First-principles data

Task: estimate the DFT (PBEsol) result for LaNa2BiS4 (#2) (uniaxial strain ∥ [001]: -2%).
Answer: calculated band gap Eg 2.36 eV

Q: What does HSE06 hybrid DFT give for Cu2SOH2 (Pmn21)?
A: The calculated minimum direct energy gap is 2.431 eV.

Task: estimate the r2SCAN meta-GGA result for Ba3SrBiO6 (R-3).
Answer: high-frequency relative permittivity 4.37, ε_ion 21.1, refractive index 2.09, refractive index anisotropy (Δn) 0.028, electronic zero-frequency reflectivity R(0) 0.125 and optical polarizability 25.7 Å³ per formula unit

Task: estimate the r2SCAN meta-GGA result for NiPd3P2 (Ibam).
Answer: ωp 3.87 eV, RMS Fermi velocity 3.94 ×10⁵ m/s, electrical resistivity times electron MFP 14.3 ×10⁻¹⁶ Ω m², lowest free-carrier plasma energy 3.38 eV, plasma frequency along the direction where it is highest 4.58 eV and ρλ product along the best axis 11.2 ×10⁻¹⁶ Ω m²

Q: What does r2SCAN meta-GGA give for Mg2Pd5GeSi2 (#127)?
A: The EFG tensor eigenvalue Vzz for Mg is 1.11 ×10²¹ V/m², the electric field gradient asymmetry η at the magnesium nucleus is 0.76, the Mg quadrupolar coupling constant CQ (absolute value) is 5.33 MHz, the highest-frequency Mg NQR line is 1.47 MHz, the EFG tensor eigenvalue Vzz for Ge is 1.13 ×10²¹ V/m² and the electric field gradient asymmetry η at the germanium nucleus is 0.00.

Task: estimate the HSE06 + spin-orbit coupling result for holes in LiSr2Ge3 (Fmmm).
Answer: Seebeck coefficient at 900 K and a carrier concentration of 1e+18 cm⁻³ -22 uV/K, Seebeck coefficient at 900 K and a carrier concentration of 1e+19 cm⁻³ -22 uV/K, Seebeck coefficient at 900 K and a carrier concentration of 1e+20 cm⁻³ -19 uV/K and Seebeck coefficient at 900 K and a carrier concentration of 1e+21 cm⁻³ 6 uV/K

Task: estimate the the study of a defect (r²SCAN, against HSE06's band edges) result for Cu_i in MgBeSn2P4 (#82).
Answer: E_f(defect) at EF = (EV + EC)/2 for the most favorable chemical potentials 1.11 eV and interstitial E_f at EF = Eg/2 (elemental chemical potential) 0.98 eV

Q: What does DFT-LDA give for copper indium diselenide (#156)?
A: The average volume per atom is 23.6 A^3/atom.
Experiment gives CuInSe2 (I-42d) a volume of 24.24 Å³/atom (diffraction).

Q: What does DFT (PBEsol) give for La3CuGe3 (Imm2) (-3% biaxial strain in the (001) plane, other dimensions held)?
A: The lowest ω_opt(Γ) (< 0 if imaginary) is 53.36 1/cm.

Task: estimate the r2SCAN meta-GGA result for Li2Th2Zn15 (#166).
Answer: ρ_calc 7.95 g/cm3, formation energy with respect to competing phases -8 meV per atom, cohesive energy of the solid 2.22 eV/atom and DOS(EF) 0.29 per eV per atom

Task: estimate the HSE06 hybrid DFT result for CdAl4Sb4Se (#160).
Answer: electron effective mass m* 0.14 m₀

Task: estimate the r2SCAN meta-GGA result for CsTl(HF2)2 (#97).
Answer: number of electrons in occupied 5p states per Cs atom 5.9, occupied Cs 5p band center relative to the valence band maximum -5.09 eV, number of electrons in occupied 6s states per Tl atom 1.9, occupied Tl 6s band center relative to the valence band maximum -2.02 eV, number of electrons in occupied 6p states per Tl atom 0.4 and occupied Tl 6p band center relative to the valence band maximum -2.90 eV

Q: What does r²SCAN + spin-orbit coupling give for electrons in the conduction band of Mg3Ti2O7 (#36)?
A: The peak τ-scaled power factor σS²/τ at 300 K is 17 ×10¹⁰ W/(m K² s), the peak τ-scaled power factor σS²/τ at 600 K is 33 ×10¹⁰ W/(m K² s) and the peak τ-scaled power factor σS²/τ at 900 K is 39 ×10¹⁰ W/(m K² s).

Q: What does HSE06 hybrid DFT give for Hf2TiN2 (Pnma)?
A: The calculated band gap Eg is 0.00 eV.

Q: What does r2SCAN meta-GGA give for a neutral O vacancy in Li4Cu3Mn3Sb2O16 (Cm) (O-rich)?
A: The E_form is 2.19 eV.

Task: estimate the r²SCAN+rVV10 result for HgGe2S4 (I4/m).
Answer: minimum Ge–S interatomic distance 2.23 Å and minimum Hg–S interatomic distance 3.66 Å

Q: What does r²SCAN+rVV10 give for Sr2AgBi (#225)?
A: The minimum Sr–Ag interatomic distance is 3.45 Å and the minimum Sr–Bi interatomic distance is 3.45 Å.

Q: What does r2SCAN meta-GGA give for Mn4Fe2GeSi (#115)?
A: The shear modulus G is 66.2 GPa, the tensile modulus is 166 GPa, the transverse contraction ratio is 0.26, the ρ_calc is 7.24 g/cm3, the bulk modulus is 113 GPa and the universal anisotropy index (5G_V/GR + KV/KR − 6) is 3.0.

Task: estimate the r2SCAN meta-GGA result for Sb at infinite dilution in D019 WCo3 (#194) (remark: it replaces W).
Answer: heat of solution ΔH_sol at the solubility limit 1.20 eV and volume change 3.9 Å³ per solute atom

Q: What does HSE06 hybrid DFT give for Na2MgZrS4 (#10)?
A: The calculated band gap Eg is 1.99 eV.

Task: estimate the r2SCAN meta-GGA result for Zr3Al2 (#136).
Answer: temperature coefficient of resistance (TCR) at 300 K 0.35 % per K, electrical resistivity at 77 K 22 μΩ·cm, electrical resistivity ρ at 300 K of a 8 nm wire oriented along the most favourable of the three axes 75 μΩ·cm, current-weighted electron mean free path at 300 K 1.7 nm, Drude momentum relaxation time at 300 K 5.5 fs and carrier thermal conductivity at 300 K according to the Wiedemann–Franz law 6.2 W m⁻¹ K⁻¹

Q: What does r²SCAN+U give for CaAgCu2Cl6 (#2)?
A: The minimum Cu–Cl interatomic distance is 2.24 Å, the minimum Ag–Cl interatomic distance is 2.59 Å and the minimum Ca–Cl interatomic distance is 2.70 Å.

Q: What does r2SCAN meta-GGA give for TiGeO4 (#14)?
A: The formation energy from the elements is -2.53 eV/atom.

Task: estimate the r²SCAN+U result for CuNiFe4O8 (#12).
Answer: magnetic moment at the Cu site 0.62 Bohr magnetons and magnetic moment at the Ni site 1.65 Bohr magnetons